First-principles data

With r2SCAN+rVV10, we obtain for SbSe2 (11-2) (C2/m) (SbSe2 termination above SbSe2, from the bulk band edges) a surface electron affinity of 4.39 eV.
With r2SCAN+rVV10 shifted to the HSE06 gap, we obtain for KErS2 (R-3m) a long-wavelength limit of the optical refractive index n∞ of 2.15, an electronic dielectric constant of 4.61, a refractive index n (λ = 589 nm) of 2.24, a static electronic birefringence of 0.096, a birefringence at 589 nm of 0.119 and an Abbe no. of 17.
Calculations on CrTe2 (chromium ditelluride) (C2/m) (two-up, one-down spin sequence) with DFT-r2SCAN yield a DOS within ~0.4 eV of EF of 0.486 states/eV per atom, a spin polarisation of the electronic states near the Fermi level of 10.71 % and a largest local spin magnetic moment μ_spin of 2.759 μ_B.
Calculations on ordered Ta0.5Nb0.5C (P4/mmm) with PBEsol + SOC yield a λe-ph of 0.77, a relative contribution of the three lowest phonon branches to λ of 34 %, a Tc of 9.5 K, an anisotropic superconducting transition temperature of 9.6 K, a McMillan Tc of 11 K and a Tc (Allen-Dynes) of 11 K.
With r2SCAN+rVV10, we obtain for HgNaSb (F-43m) a crystal density of 7.23 g/cm3, an E_compound − E_competing phases of 26 meV/atom, an atomization energy per atom of 1.87 eV atom⁻¹ and an electronic DOS g(EF) of 0.05 per eV per atom.
With r2SCANh, we obtain for OF7P (P1) an E_f of -1.87 eV atom⁻¹.
Calculations on positive charge carriers (holes) in ordered BaTe0.2S0.8 (C2/m) with r2SCAN + SOC yield a thermopower at 900 K for a doping level of 1e+18 cm⁻³ of 675 μV K⁻¹, a thermopower at 900 K for a doping level of 1e+19 cm⁻³ of 477 μV K⁻¹, a thermopower at 900 K for a doping level of 1e+20 cm⁻³ of 281 μV K⁻¹ and a thermopower at 900 K for a doping level of 1e+21 cm⁻³ of 99 μV K⁻¹.
Calculations on AgCrS2 (silver chromium disulfide) (R3m) with DFT-r2SCAN yield a largest sphere-integrated spin magnetisation of 2.76 μ_B. Experiment gives AgCrS2 (R3m) an ordered moment of 2.66 μB (for Cr, 1.5 K, neutron powder diffraction).